First-principles data

* HgCo12Si16O41Cl8 [Cm]: r²SCAN+U+rVV10 formation energy per atom -2.3 eV/atom
* calcium magnesium silicide [Pnma]: r²SCAN+SOC band gap Eg including spin-orbit coupling (r2SCAN) 0.15 eV [lab value: band gap 0.26 eV (photoemission)]
* barytocalcite Ba0.5Ca0.5CO3, barium monovacancy (VBa), optimal growth conditions for forming the defect: r²SCAN with HSE06 band edges (remark: further charges may be stable) formation energy at the VBM for charge state -1 3.88 eV, formation energy at the VBM for charge state -2 6.02 eV
* ordered Gd3Ta0.75Nb0.25O7 [C2/m]: r2SCAN (remark: the magnetic order is undecided) magnetic moment per atom 0.6 μB per atom
* SrCuN [C2/c]: r2SCAN E_above_hull 0.0 meV per atom, energy of cohesion 4.04 eV/atom, density 5.08 g cm⁻³
* Ca2HfSnO6 [P2_1/c], electron carriers: r²SCAN+SOC Seebeck coefficient α for a doping density of 1e+18/cm³ at 900 K -687 μV/K, Seebeck coefficient α for a doping density of 1e+19/cm³ at 900 K -489 μV/K, Seebeck coefficient α for a doping density of 1e+20/cm³ at 900 K -296 μV/K, Seebeck coefficient α for a doping density of 1e+21/cm³ at 900 K -129 μV/K
* Y2GaSbO7 [Imma]: r2SCAN square root of the per-axis mean-square displacement (MSD) of Y at 0 K 0.038 Å, square root of the per-axis mean-square displacement (MSD) of Ga at 0 K 0.035 Å, square root of the per-axis mean-square displacement (MSD) of Sb at 0 K 0.027 Å, square root of the per-axis mean-square displacement (MSD) of O at 0 K 0.053 Å
* Ti2Ru [Cmcm]: r2SCAN bare intraband plasma frequency ħω_p 3.99 eV, smallest principal value of unscreened ħω_p 3.58 eV, lowest plasmon energy 10.14 eV, solar-weighted absorptance of an optically thick sample 42 %, visible transmittance T_vis at a film thickness of 10 nm 14 %, spectral width of the indefinite-permittivity range 0.00 eV
* wurtzite aluminium nitride, gallium diffusing interstitially, q=+1: HSE06 (remark: this method missed its lab check) migration barrier in the (0 0 1) plane 0.33 eV
* CuAu-ordered InGaP2 [P-4m2]: r²SCAN with HSE06 band edges Fermi-level limit for hole doping measured upward from the top of the valence band -0.48 eV, n-type pinning energy below the conduction band minimum -0.39 eV
* LiKO [R3m]: r2SCAN theoretical Eg^dir 2.420 eV
* sulfurous dichloride [P2_1/c]: r²SCAN+rVV10 E_above_hull 0.0 meV per atom, energy of cohesion 2.84 eV/atom, density 2.16 g cm⁻³
* M-LiTa3O8, native tantalum interstitial (Ta_i): r²SCAN with HSE06 band edges (remark: further charges may be stable) number of unpaired spins in charge state +5 0.00, number of unpaired spins in charge state +3 0.00, number of unpaired spins in charge state +2 1, number of unpaired spins in charge state +1 0.00
* (111)-oriented Ta5Ga3 surface [I4/mcm]: r2SCAN vacuum work function 4.4 eV
* CuZrTiSe4 [Imma]: r2SCAN Vzz at the Cu nucleus -1.11 ×10²¹ V/m², (Vxx − Vyy)/Vzz at the Cu site 0.81, Cu quadrupolar coupling constant CQ (absolute value) 5.88 MHz, highest NQR transition frequency for Cu 3.25 MHz, Vzz at the Zr nucleus 1.96 ×10²¹ V/m², (Vxx − Vyy)/Vzz at the Zr site 0.31
* sodium zinc orthophosphate [P2_1/c], 300 K: r2SCAN volumetric heat capacity at constant volume 2.13 MJ/(m³ K)
* Ir2B3 [P6_3/mmc]: PET-OMat-S (machine-learned potential) lowest optical-branch frequency at the BZ center (negative for an imaginary mode) 69.13 cm⁻¹
* SrAuBi2 [Cmcm]: r²SCAN+rVV10 imaginary part of the interband dielectric function at 3 eV 15, imaginary part of the interband dielectric function at 5 eV 6.1
* Zr2NiGe2 [C2/m]: LDA magnetic moment per atom 0.0 μB per atom
* Ag2CdSnSe2S2 [C2]: r²SCAN+rVV10 electron effective mass along b 0.092 m_e, electron effective mass in a direction tilted 4 degrees from the c axis 0.096 m_e, conduction-band effective mass 4° off the bc-plane normal 0.12 m_e
* calcium metaniobate [Pbam]: HSE06 theoretical minimum direct band gap 4.55 eV, theoretical Eg (with SOC) 4.16 eV
* Cu7Ag [Pmmm]: r²SCAN, with independent particles extinction coefficient κ of the film at a wavelength of 193 nm 1.56, index of refraction of the film at 193 nm 1.07, film thickness required to reach an optical density of 3 at 193 nm 72 nm
* Mn2Co4AlGe [P4/mmm], -1.5% strain applied along the [001] axis: PBEsol D(E) averaged from about 0.2 eV below to about 0.2 eV above EF 0.401 states/eV per atom, DOS spin polarization near EF 94.84 %, largest on-site spin moment 2.718 μ_B, E_strained − E_unstrained 1.430 meV per atom, axial stress under uniaxial loading (tensile positive) -2.514 GPa
* Gd2AsN [P4/mmm]: PET-OMat-S (machine-learned potential) bulk modulus K 89 GPa
* V12Ga3Si [Pmmm]: r2SCAN average Bader volume of V 12.1 Å³, average Bader volume of Ga 17.4 Å³, average Bader volume of Si 17.9 Å³
* SrRhSn5 [P4/mmm]: r2SCAN bare plasma frequency ωpl 3.88 eV, root-mean-square Fermi velocity 7.32 ×10⁵ m/s, product of electrical resistivity ρ and carrier mean free path λ 25.6 ×10⁻¹⁶ Ω m², lowest free-carrier plasma energy 3.59 eV, ħω_p (max) 4.01 eV, ρ × λ (best axis) 24.5 ×10⁻¹⁶ Ω m²
* GaAl5PAs5 [P3m1]: vdW-DF2 harmonic mean of the directional hole effective masses 0.258 m_e
* CoPd [Pmma], +3% (001) biaxial strain, out-of-plane dimension fixed: vdW-DF D(E) averaged from about 0.2 eV below to about 0.2 eV above EF 1.197 states/eV per atom, average electron speed at the Fermi level 2.480 10⁵ m/s, DOS spin polarization near EF -78.96 %, largest on-site spin moment 1.908 μ_B [lab value: unstrained CoPd (alloy, Fm-3m): ordered moment 2 μB (for Co, neutron diffuse scattering)]
* CaCu4Si3 [P4/mmm]: r2SCAN formation energy per atom -0.3 eV/atom
* Y2OBr2 [C2/m]: r²SCAN+rVV10 density 4.62 g cm⁻³, energy above the convex hull of competing phases 36 meV per atom, energy of cohesion 5.40 eV/atom, D(EF) 0.16 per eV per atom
* VCrRu [P4/nmm]: r2SCAN (remark: The state that began with all its spins parallel has lost its moments, and lies 65 meV per spin above this order in r2SCAN, which is far less than parallel spins do in the model. So its spins don't follow the model, and none of these values can be relied on) antiferromagnetic transition temperature 1300 K, mean-field ordering temperature 2500 K, Curie-Weiss temperature θCW -3670 K, magnon energy bandwidth 1110 meV, largest spin-wave velocity 220 km s⁻¹, lowest magnon velocity 90 km s⁻¹
* AgGeF5 [C2/c]: r2SCAN Ag 4d PDOS per atom integrated over occupied states 10, occupied Ag 4d band center relative to the valence band maximum -0.35 eV, Ge 4s PDOS per atom integrated over occupied states 0.5, occupied Ge 4s band center relative to the valence band maximum -9.34 eV, Ge 4p PDOS per atom integrated over occupied states 0.7, occupied Ge 4p band center relative to the valence band maximum -6.39 eV